Task: estimate the r2SCAN shifted to the HSE06 gap result for rhombohedral OPPrZn.
Answer: ordinary refractive index at 589 nm 3.05 and refractive index at 589 nm for light polarized along c 2.99

Q: What does r2SCAN meta-GGA give for BS₃Tb [Pna2₁]?
A: The elastic stiffness constant C11 is 96.9 GPa, the elastic stiffness constant C12 is 50.0 GPa, the elastic stiffness constant C13 is 49.3 GPa, the elastic stiffness constant C22 is 74.5 GPa, the elastic stiffness constant C23 is 45.5 GPa and the elastic stiffness constant C33 is 103 GPa.

Task: estimate the r2SCAN+rVV10 with HSE06 band edges result for a Cd monovacancy in CdCu₂SSnTe₃ [Cm] (at the allowed chemical potentials that minimize its formation energy).
Answer: charge-state 0 formation energy (EF at the VB maximum) 1.47 eV, charge-state -1 formation energy (EF at the VB maximum) 1.50 eV and charge-state -2 formation energy (EF at the VB maximum) 1.64 eV

Q: What does HSE06 hybrid DFT give for C₅Mo₂Si₂Ti [R3m] (biaxial ε∥ = +1%, (0001) plane)?
A: The D(E) averaged from about 0.2 eV below to about 0.2 eV above EF is 0.324 states/eV per atom, the strain energy Es is 2.894 meV atom⁻¹ and the mean in-plane stress (negative in compression) is 4.033 GPa.

Q: What does HSE06 hybrid DFT give for CCl₂N₂Sr₂ [C2/m]?
A: The calculated band gap Eg is 5.46 eV.

Q: What does r2SCAN meta-GGA give for Sr2CeTa2N6 [I4/mmm]?
A: The calculated logarithmic volume derivative of the minimum direct bandgap is -2.53 eV and the bulk modulus is 153 GPa.

Task: estimate the r2SCAN meta-GGA result for Cu₂NiPd₂ [C2/m].
Answer: N(EF) 0.57 per eV per atom

Q: What does WC give for Pt6AgAu [P4/mmm]?
A: The calculated band gap Eg is 0.00 eV.

Q: What does r2SCAN meta-GGA give for FeNaSe₃Ta [P2₁/m]?
A: The V/N is 20.8 Å³/atom.

Task: estimate the r2SCAN meta-GGA result for Pt₇Zn [Fm-3m].
Answer: electric field gradient (EFG) Vzz at zinc nuclei 0.00 ×10²¹ V/m²

Task: estimate the r2SCAN0 result for InPS₄ [I-4] (single point on the r2SCAN geometry).
Answer: calculated band gap Eg 4.47 eV
As measured, it has a band gap of 3.44 eV.

Task: estimate the r2SCAN+rVV10 result for AlCCa [R-3m].
Answer: real part of the dielectric function at 633 nm 3.6 and dielectric loss factor ε″ at 633 nm wavelength 6.3

Task: estimate the PBEsol+DMFT result for Co₂Ru₃ [I4/mmm] (under uniaxial strain of -2.4% in the [001] direction).
Answer: maximum long-time d-shell magnetic moment in the paramagnetic phase 0.614 Bohr magnetons, largest instantaneous d-shell moment m_inst 1.588 Bohr magnetons and quasiparticle mass enhancement 1.763

Q: What does DFT (PBEsol) give for Cd₂CuTi₂Zr [I4/mmm] (cell parameters taken from ZrTi₂CuIn₂)?
A: The magnetic moment per atom is 0.12 Bohr magnetons per atom.

Task: estimate the r2SCAN with HSE06 band edges result for interstitial Cu in BeO [P42/mnm] (remark: further charges may be stable).
Answer: number of unpaired spins in charge state +2 1, number of unpaired spins in charge state +1 0.00 and number of unpaired spins in charge state -1 0.00

Task: estimate the r2SCAN+rVV10 shifted to the HSE06 gap result for C₁₅H₁₀Cl₂O₂ [P-1].
Answer: calculated absorption onset relative to the band gap 0.10 eV, photon energy at which the direct absorption coefficient reaches 10 μm⁻¹ 2.77 eV, direct absorption coefficient at 589 nm 0.00 per μm and limiting efficiency of a 0.5-micrometre-thick solar cell based on the direct absorption spectrum 10.8 %